First-principles data

crystal  symmetry  case  experiment  method  mean atomic volume [Å³/atom]
hexagonal close-packed Ti  -  uniaxial strain ε = -2% along [0001]  unstrained Ti (P63/mmc): volume = 17.66 Å³/atom (diffraction)  PET-MAD-S 1.6 (machine-learned potential)  17
ScPtZn  Cmcm  -  -  r2SCAN meta-GGA  17
Mg2SeTe  R3m  -  -  HSE06 hybrid DFT  30
Pd3CuAl4  P4/mmm  -  -  r2SCAN meta-GGA  14
BaSrCuGe  R3m  -  -  r2SCAN meta-GGA  36